First-principles data

La₈Sn₅Te (I-4, no. 82) was studied in r²SCAN, where its electronic density of states N(E_F) with SO coupling equals 0.69 per eV per atom.
ZrSe₂ (I4/m, no. 87) was studied in r²SCAN+rVV10, where its energy offset between the first and second valence bands equals 0.00 eV.
Within LDA, FeMn₄ (I4/m, no. 87) (under 8 GPa pressure) is found to have an electronic DOS in a window of about ±0.4 eV centered on the Fermi energy of 1.185 states/eV per atom and a highest spin moment of any atom of 1.479 Bohr magnetons.
Within r²SCAN, TiAg₃Zn₄ (P4/mmm, no. 123) is found to have a resistivity–mean free path product along the worst axis of 20.1 ×10⁻¹⁶ Ω m².
Within r²SCAN, Pt5Al (C2/m) is found to have an electronic density of states N(E_F) with SO coupling of 0.75 per eV per atom and a SOC-corrected cohesive energy of 5.32 eV atom⁻¹.
SrTa₂S₆ (C2/m, no. 12) was studied in r²SCAN+rVV10, where its main component V_zz of the EFG tensor at Sr equals 3.29 ×10²¹ V/m², its electric field gradient asymmetry η at the strontium nucleus equals 0.42, its modulus of the strontium nuclear quadrupole coupling e²Qq/h equals 24.3 MHz, its highest NQR transition frequency for Sr equals 3.99 MHz, its main component V_zz of the EFG tensor at Ta equals 11.1 ×10²¹ V/m² and its electric field gradient asymmetry η at the tantalum nucleus equals 0.51.
Within r²SCAN, Pd3InSb2 (Cmcm) is found to have an elastic constant C44 of 60.4 GPa, an elastic constant C55 of 55.0 GPa and an elastic constant C66 of 16.2 GPa.
Cd2Si2P3Bi (C2) was studied in r²SCAN+D3(BJ)-ATM (remark: doubtful: it includes the strain energy of another functional's geometry), where its formation energy equals -0.10 eV atom⁻¹.
ZnSiO₃ (R32, no. 155) ((0001) plane strained biaxially by -1.5%, remaining dimensions unchanged) was studied in PBEsol+D3, where its calculated minimum direct energy gap equals 3.841 eV.
V₃WIr₄ (Pmmm, no. 47) was studied in r²SCAN, where its V 3d PDOS at E_F (states/eV/V atom) equals 1.23, its W 5d PDOS at E_F (states/eV/W atom) equals 0.67 and its Ir 5d PDOS at E_F (states/eV/Ir atom) equals 0.45.
AgMn3O8 (C2/m) (at 300 K) was studied in r²SCAN+U, where its median MFP of heat-carrying phonons equals 19 nm, its median velocity of the phonons responsible for heat conduction equals 2.7 km/s and its median lifetime of heat-carrying phonons equals 6.7 ps.
Within HSE03, a (101)-oriented surface of Pb₂SSe (P4/nmm, no. 129) (d_slab = 12.3 Å) is found to have a calculated minimum direct energy gap of 1.179 eV. In experiments on bulk PbS0.5Se0.5 (alloy, Fm-3m), the band gap is 0.33 eV (300 K).